First-principles data

| formula | symmetry | system | functional | remark | result | experiment |
|---|---|---|---|---|---|---|
| InAuY<sub>2</sub> | Amm2 | - | DFT-r2SCAN | - | elastic tensor component C<sub>44</sub> 17.7 GPa; elastic tensor component C<sub>55</sub> 50.4 GPa; elastic tensor component C<sub>66</sub> 62.8 GPa | - |
| Ti11Se4 | C2/m | - | DFT-r2SCAN | - | √⟨u²⟩ per Cartesian component for Ti at 298 K 0.073 Å; √⟨u²⟩ per Cartesian component for Se at 298 K 0.066 Å | - |
| CaYIr | - | (110) film, about 7 Å thick, with Sr for the outermost Ca | SCAN+rVV10 | - | WF 2.8 eV | - |
| ZnPt<sub>5</sub>P | P4/mmm | - | PBEsol+SOC | - | ħω_p,a 3.8 eV; ħω_p,c 3.6 eV | - |
| HgCdTe2 | P3m1 | at 300 K | r²SCAN+rVV10 | - | median MFP of heat-carrying phonons 9.7 nm; median group velocity v<sub>g</sub> of the heat carriers 1.2 km/s; median lifetime of heat-carrying phonons 8.6 ps | - |
| YCs<sub>3</sub>Sb<sub>2</sub>Te<sub>6</sub> | C2/m | - | r²SCAN+rVV10 | - | computed smallest same-k valence-to-conduction gap with SOC 1.57 eV | - |
| Pd2RuF8 | C2/m | - | DFT-r2SCAN | - | ΔE<sub>hull</sub> 42 meV/atom; cohesive energy 3.60 eV atom⁻¹; mass density 5.33 g/cm3 | - |
| FeCaAs<sub>2</sub>O<sub>7</sub> | P2<sub>1</sub>/c | - | r²SCAN+U | - | net magnetic moment μ 0.0 μB per atom | - |
| Sn<sub>3</sub>In<sub>3</sub>Li<sub>2</sub> | I-4m2 | - | DFT-r2SCAN | - | rms Fermi velocity 7.30 10⁵ m/s; a-axis plasma frequency 3.80 eV; Drude plasma frequency for E ∥ b 3.80 eV; plasma frequency ω<sub>p</sub> along c 3.39 eV | - |
| C<sub>10</sub>H<sub>14</sub>B<sub>2</sub>Cl<sub>4</sub>N<sub>2</sub>O<sub>4</sub>Pt | P-1 | - | r²SCAN+rVV10 | - | ΔE<sub>hull</sub> 191 meV/atom; cohesive energy 4.76 eV atom⁻¹; mass density 2.37 g/cm3; E<sub>form</sub> (SOC) -0.572 eV atom⁻¹ | - |
| Sr2Co2P2N | C2/m | - | DFT-r2SCAN | metallic, and in good metals electrons carry most of the heat | B/G 1.51; compressional wave velocity 5.34 km/s; shear-wave speed c<sub>s</sub> 3.16 km/s; mean acoustic wave velocity 3.50 km/s; characteristic Debye temperature Θ 402 K; minimum lattice thermal conductivity 0.97 W/m·K | - |
| Ti<sub>10</sub>In<sub>2</sub>N<sub>9</sub> | R-3m | - | DFT-r2SCAN | - | B<sub>0</sub> 217 GPa | - |
| PbB2S4 | Cccm | - | DFT-r2SCAN | - | volume 19 Å3/atom | - |
| Bi<sub>2</sub>CmO<sub>4</sub>At | P4/mmm | - | r²SCAN shifted to the HSE06 gap | - | computed energy difference ΔE (absorption onset minus band gap) 1.16 eV; direct absorption onset at α = 10 μm⁻¹ 3.55 eV; α<sub>direct</sub> at λ = 589 nm 0.0079 per μm; ideal solar conversion efficiency of a 0.5 micron thick PV cell without phonon-assisted absorption 6.5 % | - |
| C<sub>13</sub>H<sub>16</sub>O | Cc | - | r²SCAN+rVV10 | - | density of states effective mass for electrons 4.6 m_0; N<sub>C</sub> (300 K) 2.5e+20 per cm³; energy separation between the two lowest conduction bands 0.00 eV; m<sub>h</sub>* 5.9 m_0; hole density-of-states effective mass 8.4 m_0; hole effective density of states (Nv) at 300 K 6.1e+20 per cm³ | - |
| beta-Si3N4 | P63/m | -2.4% uniaxial strain along [0001], other dimensions held | r²SCAN+rVV10 | - | harmonic average of the effective mass of holes over crystal directions 1.125 m_0; strain energy 11.05 meV/atom; uniaxial stress (tension positive) -14.56 GPa | - |
| Y2AgC | R-3m | - | DFT-r2SCAN | - | average Y Bader charge 1.71 e; average Ag Bader charge -1.12 e; average C Bader charge -2.30 e | - |
| Al<sub>2</sub>Hg<sub>2</sub>ScBa | P-3m1 | - | DFT-HSE06 | - | lowest zone-center optical phonon frequency (negative if imaginary) 63.25 cm⁻¹ | - |
| Ni<sub>2</sub>Mg<sub>3</sub>Gd<sub>2</sub> | Cmmm | - | DFT-r2SCAN | - | shear modulus 20.5 GPa; Young's modulus E 54.5 GPa; Poisson's ratio 0.33; mass density 5.50 g/cm3; bulk modulus B 53.0 GPa; universal anisotropy index A^U 4.6 | - |
| Ga<sub>4</sub>Ag<sub>3</sub> | C2/m | - | DFT-r2SCAN | - | partial DOS of Ag 4d states at E<sub>F</sub> per eV and Ag atom 0.055; partial DOS of Ga 4s states at E<sub>F</sub> per eV and Ga atom 0.094; partial DOS of Ga 4p states at E<sub>F</sub> per eV and Ga atom 0.31 | - |
| Zr<sub>4</sub>N | Pm-3m | - | DFT-r2SCAN | - | L* value 78; a* coordinate in CIELAB color space 2; b* value 1; CIELAB chroma C* 2 | - |
| Sc<sub>8</sub>C<sub>4</sub>N | R-3m | single germanium impurity atom | DFT-r2SCAN | it replaces N | dissolution energy at saturation 1.56 eV; volume change of the host lattice 24.1 Å³ per solute atom | - |
| Au<sub>4</sub>HfY | P4/mmm | (100) face, terminated by half a plane of YAu<sub>2</sub>, with HfAu<sub>2</sub> beneath | DFT-r2SCAN | - | isotropic surface stress f (tensile positive) 1.5 N/m | - |
| FeSnF6 | P-1 | - | r²SCAN+U | - | B/G 1.13; compressional wave velocity 3.38 km/s; shear-wave speed c<sub>s</sub> 2.16 km/s; mean acoustic wave velocity 2.37 km/s; characteristic Debye temperature Θ 295 K; minimum lattice thermal conductivity 0.75 W/m·K | - |
| BaNi2In5 | Immm | - | DFT-r2SCAN | - | ħω_p 4.18 eV; Fermi-surface rms average of v<sub>F</sub> 7.05 ×10⁵ m/s; ρλ 21.3 ×10⁻¹⁶ Ω m²; minimum plasma frequency 3.60 eV; largest principal value of ω<sub>p</sub> 4.90 eV; product of resistivity and electron mean free path along the most favourable axis 15.7 ×10⁻¹⁶ Ω m² | - |
| Al<sub>2</sub>Ti | P2<sub>1</sub>/m | - | DFT-r2SCAN | - | volume 16 Å3/atom | Al2Ti (Cmmm): volume = 16.09 Å³/atom (diffraction) |
| Sr<sub>10</sub>Ge<sub>6</sub>F | I-42m | - | DFT-r2SCAN | - | B<sub>0</sub> 35 GPa | - |
| Cr<sub>2</sub>Sr<sub>6</sub>Li<sub>2</sub>ON<sub>8</sub> | P-1 | mobile holes (h⁺) | HSE06+SOC | - | Seebeck coefficient at 900 K and a carrier concentration of 1e+18 cm⁻³ 793 μV K⁻¹; Seebeck coefficient at 900 K and a carrier concentration of 1e+19 cm⁻³ 595 μV K⁻¹; Seebeck coefficient at 900 K and a carrier concentration of 1e+20 cm⁻³ 397 μV K⁻¹; Seebeck coefficient at 900 K and a carrier concentration of 1e+21 cm⁻³ 199 μV K⁻¹ | - |
| hexagonal InGaO3 | P63/mmc | - | DFT-r2SCAN | - | average In Bader charge 1.97 e; average Ga Bader charge 1.98 e; average O Bader charge -1.32 e | - |
| pentavanadium octasulfide | C2/m | - | DFT-r2SCAN | - | phonon band centre 252 cm⁻¹; Debye temp. (from avg. phonon frequency) 483 K; largest gap in the vibrational density of states (VDOS) 40 cm⁻¹; vibrational zero-point energy 46.8 meV/atom; constant-volume specific heat capacity at 298 K 0.556 J/(g K) | - |
| ordered Mg<sub>0.25</sub>Cd<sub>0.75</sub>Se<sub>0.25</sub>S<sub>0.75</sub> | Amm2 | - | DFT (LDA) | - | harmonic average of the effective mass of holes over crystal directions 0.292 m_0; polycrystalline shear modulus in the Voigt-Reuss-Hill approximation 17.70 GPa; Hill-averaged Young's modulus 48.54 GPa; maximum phonon frequency at Γ (simulation cell) 325.1 cm⁻¹; ν<sub>H</sub> 0.371; polycrystalline longitudinal elastic wave velocity v<sub>l</sub> 4.327 km/s | - |
| Al<sub>3</sub>Zn<sub>2</sub>Ag<sub>4</sub> | C2/m | - | DFT-r2SCAN | - | interband ε<sub>2</sub> at 0.5 eV 83; interband ε<sub>2</sub> at 0.75 eV 62; interband ε<sub>2</sub> at 1 eV 44; interband ε<sub>2</sub> at 1.25 eV 37; interband ε<sub>2</sub> at 1.5 eV 33; interband ε<sub>2</sub> at 2 eV 27 | - |